DFT results

At the r2SCAN+rVV10 level, rock-salt NaCl (Fm-3m) shows an enthalpy of formation of -2.15 eV atom⁻¹. As measured, it has a formation enthalpy of -411.15 kJ/mol (298.15 K).
According to RPA@r2SCAN, hexagonal TaCu2Al (P63/mmc) has an enthalpy of formation of -0.03 eV atom⁻¹.
At the PET-OMat-S (machine-learned potential) level, orthorhombic WAu3 (Pmmn) shows an enthalpy of formation of 0.48 eV atom⁻¹.
According to PET-OMat-S (machine-learned potential), tetragonal Mn2IrGe (P4/mmm) has an enthalpy of formation of -0.19 eV atom⁻¹.
At the PBEsol level, hexagonal Nb2IrAl3 (P63/mmc) shows an enthalpy of formation of -0.61 eV atom⁻¹.
According to HSE06, orthorhombic Hf2MoSi6 (C222) (remark: doubtful: it includes the strain energy of another functional's geometry) has an enthalpy of formation of -0.49 eV atom⁻¹.
At the r2SCAN level, tetragonal LaFeGeH (P4/nmm) shows an enthalpy of formation of -0.61 eV atom⁻¹.
At the r2SCAN level, hexagonal Ba3RhAs3 (P63) shows an enthalpy of formation of -0.96 eV atom⁻¹.
According to r2SCAN, orthorhombic LaAu2Zn5 (Immm) has an enthalpy of formation of -0.41 eV atom⁻¹.
According to RPBE, γ-TiAl (P4/mmm) has an enthalpy of formation of -0.40 eV atom⁻¹. As measured, it has a formation enthalpy of -72.7 kJ/mol.
At the r2SCAN level, orthorhombic CoNiCuAl3 (Pmma) ((2+2) SL) (remark: doubtful: it includes the strain energy of another functional's geometry) shows an enthalpy of formation of -0.51 eV atom⁻¹.
According to r2SCAN, ScMo3C3 (Pm-3m) has an enthalpy of formation of -0.21 eV atom⁻¹.
According to r2SCAN, orthorhombic SrCa2Pd (Cmcm) has an enthalpy of formation of -0.39 eV atom⁻¹.
At the vdW-DF-C09 level, tetragonal Mg4La (I4/m) shows an enthalpy of formation of -0.03 eV atom⁻¹.
At the vdW-DF2 level, orthorhombic Bi2WO6 (Pca21) shows an enthalpy of formation of -1.98 eV atom⁻¹. Experimentally, it has a formation enthalpy of -1441 kJ/mol (oxide-melt solution calorimetry).
According to rev-vdW-DF2, triclinic Rb6PtGe2S8 (P-1) has an enthalpy of formation of -1.00 eV atom⁻¹.
At the HSE06 level, trigonal TlInWO6 (P321) shows an enthalpy of formation of -1.52 eV atom⁻¹.
According to r2SCAN, tetragonal Ba4Mg3 (I4/mmm) has an enthalpy of formation of 0.00 eV atom⁻¹.
At the r2SCAN level, triclinic CaZnSi3O8 (P-1) shows an enthalpy of formation of -2.91 eV atom⁻¹.
According to r2SCAN, orthorhombic Rh2InSn3 (Fmm2) has an enthalpy of formation of -0.38 eV atom⁻¹.
At the PET-OMat-S (machine-learned potential) level, ScAgZn2 (Fm-3m) shows an enthalpy of formation of -0.29 eV atom⁻¹.
According to r2SCAN, Y4Pd15Bi (P4/mmm) has an enthalpy of formation of -0.76 eV atom⁻¹.
At the r2SCAN level, eta-phase (Nb3Ni2Si) shows an enthalpy of formation of -0.42 eV atom⁻¹.
According to r2SCAN, orthorhombic SrAgGaAl2 (Imm2) has an enthalpy of formation of -0.34 eV atom⁻¹.